Within r2SCAN, WC-type RuB is found to have an isochoric heat capacity (50 K) of 2.4 J/(mol K), an isochoric heat capacity (100 K) of 11.8 J/(mol K), an isochoric heat capacity (200 K) of 27.8 J/(mol K), an isochoric heat capacity (298 K) of 36.8 J/(mol K), an isochoric heat capacity (600 K) of 45.8 J/(mol K) and an isochoric heat capacity (1000 K) of 48.4 J/(mol K). Within r2SCAN, harmonic, InTi₂C MAX phase (element: In) is found to have a ratio of the lowest phonon gap's upper edge to its lower (1 if there is no gap) by r2SCAN of 1.05, a zero-point energy by r2SCAN of 58.2 meV per atom, a vibrational entropy at 298 K by r2SCAN of 89.6 J/(mol K), a mean frequency of In's vibrations by r2SCAN of 116 cm⁻¹, a mean force constant of In by r2SCAN of 98 N/m and a root-mean-square displacement of In along one axis at 0 K by r2SCAN of 0.0371 Å. Within PBEsol+DMFT, In₂Cu₃Ni [P3̄m1] (+2.4% biaxial strain parallel to (101̄0)) is found to have an electronic heat capacity coefficient γ of 4.818 mJ/(mol K²). Within r2SCAN, FeCo [Fd-3m] is found to have a vibrational entropy (50 K) of 1.6 J/(mol K), a vibrational entropy (100 K) of 10.6 J/(mol K), a vibrational entropy (200 K) of 32.8 J/(mol K), a vibrational entropy (298 K) of 49.8 J/(mol K), a vibrational entropy (600 K) of 82.8 J/(mol K) and a vibrational entropy (1000 K) of 108.0 J/(mol K). Within PBEsol+DMFT, Mn₂BaNP [Cmcm] (at 7.5 GPa) (remark: not the ground state) is found to have an electronic heat capacity coefficient γ of 59.65 mJ/(mol K²). NiPdLa₂Sb₂ [P6̄m2] was studied in PBEsol+DMFT, where its electronic heat capacity coefficient γ equals 6.102 mJ/(mol K²). Within r2SCAN, Cr₅CuS₈ [F4̄3m] is found to have an energy above hull of 15 meV/atom, a cohesive energy of 4.16 eV/atom, a states at Fermi level of 0.35 per eV per atom, an unenhanced Sommerfeld coefficient of 11.5 mJ/(mol K²) and a density of 3.91 g/cm³. Within r2SCAN, SnCu₅ [Cmmm] is found to have an energy above hull of 51 meV/atom, a cohesive energy of 3.74 eV/atom, a states at Fermi level of 0.27 per eV per atom, an unenhanced Sommerfeld coefficient of 3.84 mJ/(mol K²), a density of 9.19 g/cm³ and a formation energy with spin-orbit coupling of 0.052 eV/atom. Cu₂Al₃ with 2 of 12 Al atoms replaced by In was studied in r2SCAN (remark: it fails the test of stability), where its volume change on forming from the elements equals 0.696 %, its heat of formation equals -0.134 eV/atom and its energy above competing phases equals 0.058 eV/atom. Within PBEsol+DMFT, Ru3Cu4 [R3m] is found to have an electronic heat capacity coefficient γ of 21.588 mJ/(mol K²). NaAuGe2Cl6 [Pa-3] was studied in a learned potential, harmonic, at constant volume, without any electrons' part, on a structure that the potential relaxed and DFT didn't, where its harmonic heat capacity at 298 K by a learned potential equals 232 J/(mol K). Within r2SCAN, Ti₆BaO₁₃ [P1̄] is found to have a vibrational entropy (50 K) of 20 J/(mol K), a vibrational entropy (100 K) of 78 J/(mol K), a vibrational entropy (200 K) of 222 J/(mol K), a vibrational entropy (298 K) of 354 J/(mol K), a vibrational entropy (600 K) of 650 J/(mol K) and a vibrational entropy (1000 K) of 892 J/(mol K). Within r2SCAN, Zr6VZn5 [Cmmm] is found to have an energy above hull of 9 meV/atom, a cohesive energy of 4.11 eV/atom, a states at Fermi level of 0.56 per eV per atom, an unenhanced Sommerfeld coefficient of 15.8 mJ/(mol K²) and a density of 6.90 g/cm³. delafossite ScCuO2 [R-3m] was studied in PBEsol, where its lowest optical phonon at the zone centre (negative if imaginary) equals 131.6 cm⁻¹, its thermal expansion coefficient across the c axis at 300 K equals 5.918 10⁻⁶/K, its thermal expansion coefficient along the c axis at 300 K equals -2.720 10⁻⁶/K, its mean Grüneisen parameter at 300 K equals 0.494, its heat capacity at constant pressure at 300 K equals 78.76 J/(mol K) and its entropy at 298.15 K equals 88.56 J/(mol K). Within r2SCAN+rVV10, Sr2Rh3Bi4 [Fmmm] is found to have an energy above hull of 51 meV/atom, a cohesive energy of 4.00 eV/atom, a states at Fermi level of 0.40 per eV per atom, an unenhanced Sommerfeld coefficient of 8.55 mJ/(mol K²), a density of 9.64 g/cm³ and a formation energy with spin-orbit coupling of -0.471 eV/atom. Within r2SCAN+rVV10, melt-quenched amorphous Al₀.₇₃Ba₀.₂₂B₀.₀₅O₀.₆N₀.₅₃ (remark: a learned potential made the glass) is found to have a vibrational entropy at 300 K of 2.00 k_B per atom and a zero-point energy of 84.1 meV/atom. Ti2Fe12P7 [P-6] was studied in r2SCAN, where its energy above hull equals 41 meV/atom, its cohesive energy equals 4.72 eV/atom, its states at Fermi level equals 0.31 per eV per atom, its unenhanced Sommerfeld coefficient equals 15.1 mJ/(mol K²) and its density equals 6.82 g/cm³. Within r2SCAN, TaSnYb₂O₆ [C2/m] is found to have an energy above hull of 230 meV/atom, a cohesive energy of 6.04 eV/atom, a states at Fermi level of 1.07 per eV per atom, an unenhanced Sommerfeld coefficient of 25.1 mJ/(mol K²), a density of 8.60 g/cm³ and a formation energy with spin-orbit coupling of -2.822 eV/atom. Within r2SCAN, Pd₅CrP [P4/mmm] is found to have an energy above hull of 0.0 meV/atom, a cohesive energy of 4.29 eV/atom, a states at Fermi level of 0.50 per eV per atom, an unenhanced Sommerfeld coefficient of 8.26 mJ/(mol K²) and a density of 9.79 g/cm³. Within r2SCAN, Mn₁₂Ti [P4̄m2] is found to have an energy above hull of 99 meV/atom, a cohesive energy of 3.27 eV/atom, a states at Fermi level of 0.44 per eV per atom, an unenhanced Sommerfeld coefficient of 13.4 mJ/(mol K²) and a density of 6.05 g/cm³. Pu₃AgNa₄S₈ [R3̄m] was studied in r2SCAN, where its energy above hull equals 21 meV/atom, its cohesive energy equals 4.14 eV/atom, its states at Fermi level equals 0.49 per eV per atom, its unenhanced Sommerfeld coefficient equals 18.6 mJ/(mol K²), its density equals 5.41 g/cm³ and its formation energy with spin-orbit coupling equals -1.611 eV/atom. Within r2SCAN, SnAuY₂ [Amm2] is found to have an energy above hull of 17 meV/atom, a cohesive energy of 4.64 eV/atom, a states at Fermi level of 0.35 per eV per atom, an unenhanced Sommerfeld coefficient of 3.28 mJ/(mol K²), a density of 7.87 g/cm³ and a formation energy with spin-orbit coupling of -0.929 eV/atom. Within PBEsol+DMFT, AlCu₂Ti [P4/mmm] (P4/mmm-type order, 33% pairs of dissimilar atoms) is found to have an electronic heat capacity coefficient γ of 11.940 mJ/(mol K²). Within r2SCAN, MnZr₆Sb₂ [P6̄2m] is found to have an energy above hull of 0.0 meV/atom, a cohesive energy of 5.27 eV/atom, a states at Fermi level of 0.56 per eV per atom, an unenhanced Sommerfeld coefficient of 11.97 mJ/(mol K²), a density of 7.15 g/cm³ and a formation energy with spin-orbit coupling of -0.548 eV/atom. Within r2SCAN, Y₄AsS₃ [I4/mmm] is found to have an energy above hull of 0.0 meV/atom, a cohesive energy of 5.70 eV/atom, a states at Fermi level of 0.41 per eV per atom, an unenhanced Sommerfeld coefficient of 7.68 mJ/(mol K²) and a density of 4.96 g/cm³. Within PBEsol+DMFT, RhCaCl₆ [R3̄] (+2.25% [0001]/[112̄0] shear strain) is found to have an electronic heat capacity coefficient γ of 31.072 mJ/(mol K²). Within r2SCAN, harmonic, at constant volume, ZnH₂ [I4̄2d] is found to have a harmonic heat capacity at 298 K by r2SCAN of 38.1 J/(mol K). Within r2SCAN+U, CoSrO₃ [Cmc2₁] is found to have an energy above hull of 56 meV/atom, a states at Fermi level of 0.10 per eV per atom, an unenhanced Sommerfeld coefficient of 1.15 mJ/(mol K²) and a density of 5.66 g/cm³. In experiments on CoSrO3 (Pm-3m), the Sommerfeld coefficient is 45.7 mJ/(mol K²) (from the heat capacity, on a polycrystal). In experiments on CoSrO3 (perovskite, Pm-3m), the density is 5.605 g/cm³ (from unit-cell volume). Within r2SCAN, Fe4Ni15Sn [P4/mmm] is found to have an energy above hull of 13 meV/atom, a cohesive energy of 4.70 eV/atom, a states at Fermi level of 0.57 per eV per atom, an unenhanced Sommerfeld coefficient of 26.8 mJ/(mol K²), a density of 9.05 g/cm³ and a formation energy with spin-orbit coupling of -0.118 eV/atom. GaNi₄Ca₂As₃ [P4̄m2] was studied in r2SCAN, where its energy above hull equals 26 meV/atom, its cohesive energy equals 4.12 eV/atom, its states at Fermi level equals 0.60 per eV per atom, its unenhanced Sommerfeld coefficient equals 14.1 mJ/(mol K²) and its density equals 6.34 g/cm³. Within r2SCAN, BaGe₆N₈ [Imm2] is found to have a vibrational entropy (50 K) of 21 J/(mol K), a vibrational entropy (100 K) of 74 J/(mol K), a vibrational entropy (200 K) of 183 J/(mol K), a vibrational entropy (298 K) of 276 J/(mol K), a vibrational entropy (600 K) of 488 J/(mol K) and a vibrational entropy (1000 K) of 666 J/(mol K). Y4Al5Si2 [P2/m] was studied in r2SCAN, where its energy above hull equals 105 meV/atom, its cohesive energy equals 4.54 eV/atom, its states at Fermi level equals 0.46 per eV per atom, its unenhanced Sommerfeld coefficient equals 12.0 mJ/(mol K²) and its density equals 3.82 g/cm³.